Holmium (Ho) has an ionization potential of 6.02 eV. For erbium (Er), the ionization potential is 6.11 eV. Thulium (Tm)'s ionization potential is 6.18 eV. In the gas phase, ytterbium (Yb) has an ionization potential of 6.25 eV as a free atom. The ionization potential of lutetium (Lu) is 5.43 eV. The element hafnium (Hf) has an ionization potential of 6.83 eV.